Calculated properties

orthorhombic Te₃Ti in Cmcm, orthorhombic
functional: r²SCAN+rVV10
distance to the convex hull: 45 meV/atom
E_coh: 3.68 eV atom⁻¹
density of states at the Fermi energy: 0.29 per eV per atom
unenhanced Sommerfeld coefficient γ: 2.76 mJ/(mol K²)
D_calc: 6.47 g/cm3
formation enthalpy with spin-orbit coupling: -0.574 eV atom⁻¹

quartz-type AlAsO₄
functional: r²SCAN
CV at 50 K: 17.4 J/(mol K)
CV at 100 K: 41.4 J/(mol K)
CV at 200 K: 76.8 J/(mol K)
CV at 298 K: 99.6 J/(mol K)
CV at 600 K: 130.8 J/(mol K)
CV at 1000 K: 142.2 J/(mol K)

SmCo4B4 in P42/n
functional: r²SCAN
density of states at the Fermi energy: 0.40 per eV per atom
unenhanced Sommerfeld coefficient γ: 8.37 mJ/(mol K²)
D_calc: 7.77 g/cm3
net magnetisation without the 4f contribution: 0.00 μB per formula unit

Pd3Si in C2/m
functional: r²SCAN
distance to the convex hull: 72 meV/atom
E_coh: 4.78 eV atom⁻¹
density of states at the Fermi energy: 0.15 per eV per atom
unenhanced Sommerfeld coefficient γ: 1.40 mJ/(mol K²)
D_calc: 9.98 g/cm3
measured: Pd3Si (Pnma): density = 10.118 g/cm³ (X-ray)

tetragonal CuOPdSb in P4/nmm, tetragonal
functional: PBEsol+DMFT
γ: 5.936 mJ/(mol K²)

Ni4Pt in Imma
functional: r²SCAN
distance to the convex hull: 73 meV/atom
E_coh: 4.86 eV atom⁻¹
density of states at the Fermi energy: 1.13 per eV per atom
unenhanced Sommerfeld coefficient γ: 13.25 mJ/(mol K²)
D_calc: 12.23 g/cm3
formation enthalpy with spin-orbit coupling: 0.003 eV atom⁻¹

CuGa2 with Ag on 1 of 7 Cu sites and Pb on 3 of 14 Ga sites
functional: r²SCAN
remark: it fails the test of stability
relative volume change upon formation from the pure elements: -1.88 %
ΔfH: 0.0316 eV/atom
signed distance to the convex hull of competing phases (negative if stable): 0.096 eV/atom

orthorhombic AgBaGe₂ in Cmcm, orthorhombic
functional: r²SCAN
distance to the convex hull: 77 meV/atom
E_coh: 3.56 eV atom⁻¹
density of states at the Fermi energy: 0.37 per eV per atom
unenhanced Sommerfeld coefficient γ: 3.48 mJ/(mol K²)
D_calc: 6.47 g/cm3

hexagonal FeGe in P6/mmm
functional: PBEsol+DMFT
γ: 39.44 mJ/(mol K²)
measured: FeGe (P213): Sommerfeld coefficient = 10.6 mJ/(mol K²) (at low temperatures, from the heat capacity, on single crystals)

tetragonal NdNiSb₂ in P4/nmm, tetragonal, (100) face, 4.3 Å film
functional: PBEsol+DMFT
γ: 7.456 mJ/(mol K²)

HfCu2P2 in P-3m1
functional: r²SCAN
distance to the convex hull: 0.0 meV/atom
E_coh: 4.90 eV atom⁻¹
density of states at the Fermi energy: 0.10 per eV per atom
unenhanced Sommerfeld coefficient γ: 1.20 mJ/(mol K²)
D_calc: 8.03 g/cm3
formation enthalpy with spin-orbit coupling: -0.709 eV atom⁻¹

rhombohedral C₅MoSi₃W in R3m, rhombohedral
functional: PBEsol+DMFT
γ: 7.46 mJ/(mol K²)

cubic TaW₇ in Im-3m, cubic
functional: r²SCAN
average atomic volume at 300 K: 16.16 Å³ per atom
density ρ at T = 300 K: 18.85 g/cm3
bulk modulus K0 in the static approximation: 306 GPa
incompressibility at 0 K: 304 GPa
incompressibility at 300 K: 302 GPa
heat capacity Cp at 300 K: 192.8 J/(mol K)

monoclinic AsLa₆Se₃Sn₂ in C2/m, monoclinic
functional: r²SCAN+rVV10
distance to the convex hull: 30 meV/atom
E_coh: 5.38 eV atom⁻¹
density of states at the Fermi energy: 0.26 per eV per atom
unenhanced Sommerfeld coefficient γ: 7.3 mJ/(mol K²)
D_calc: 6.18 g/cm3
formation enthalpy with spin-orbit coupling: -1.755 eV atom⁻¹

Ti2NbN3 in Immm
functional: PBEsol+DMFT
γ: 6.462 mJ/(mol K²)

rhombohedral Au₄MgYZn₂ in R-3m, rhombohedral
functional: r²SCAN
distance to the convex hull: 39 meV/atom
E_coh: 3.36 eV atom⁻¹
density of states at the Fermi energy: 0.37 per eV per atom
unenhanced Sommerfeld coefficient γ: 6.88 mJ/(mol K²)
D_calc: 11.69 g/cm3
formation enthalpy with spin-orbit coupling: -0.558 eV atom⁻¹

rhombohedral Se₃TeZn₄ in R3m, rhombohedral
functional: r²SCAN+rVV10
CV at 50 K: 69.6 J/(mol K)
CV at 100 K: 136.0 J/(mol K)
CV at 200 K: 179.2 J/(mol K)
CV at 298 K: 189.6 J/(mol K)
CV at 600 K: 196.8 J/(mol K)
CV at 1000 K: 198.4 J/(mol K)

monoclinic AlCuLa in P2₁/c, monoclinic
functional: r²SCAN
distance to the convex hull: 17 meV/atom
E_coh: 4.18 eV atom⁻¹
density of states at the Fermi energy: 0.74 per eV per atom
unenhanced Sommerfeld coefficient γ: 5.22 mJ/(mol K²)
D_calc: 5.77 g/cm3

Y2ScFe9 in R-3m
functional: r²SCAN
distance to the convex hull: 70 meV/atom
E_coh: 4.50 eV atom⁻¹
density of states at the Fermi energy: 0.56 per eV per atom
unenhanced Sommerfeld coefficient γ: 15.8 mJ/(mol K²)
D_calc: 6.55 g/cm3

tetragonal Hf₂ScZr₅ in I4/mmm, tetragonal
functional: r²SCAN
distance to the convex hull: 106 meV/atom
E_coh: 5.57 eV atom⁻¹
density of states at the Fermi energy: 1.44 per eV per atom
unenhanced Sommerfeld coefficient γ: 27.12 mJ/(mol K²)
D_calc: 7.70 g/cm3
formation enthalpy with spin-orbit coupling: 0.077 eV atom⁻¹

orthorhombic Si₆Zr in Cmcm, orthorhombic
functional: PET-MAD, harmonic, at constant volume, on a structure that the potential relaxed and DFT didn't
harmonic phonon heat capacity at 298 K calculated with a machine-learned potential: 144.2 J/(mol K)

cubic H₈HfSc₃ in Pm-3m, cubic
functional: r²SCAN, harmonic, at constant volume
lattice specific heat at 298 K in the harmonic approximation (r2SCAN): 116 J/(mol K)

orthorhombic GeO₄Sn in Pbcn, orthorhombic
functional: PET-MAD, harmonic, on a structure that the potential relaxed and DFT didn't
edge ratio ν_high/ν_low of the lowest-lying vibrational band gap predicted by an ML potential (1 for a gapless spectrum): 1.02
EZP (ML potential): 77.9 meV/atom
vibrational contribution to the entropy at T = 298 K (ML potential): 91.8 J/(mol K)

TmAuIn in P-62m
functional: r²SCAN
remark: 4f levels left out
distance to the convex hull: 0.0 meV/atom
density of states at the Fermi energy: 0.31 per eV per atom
unenhanced Sommerfeld coefficient γ: 2.19 mJ/(mol K²)
D_calc: 12.11 g/cm3
formation enthalpy with spin-orbit coupling: -0.865 eV atom⁻¹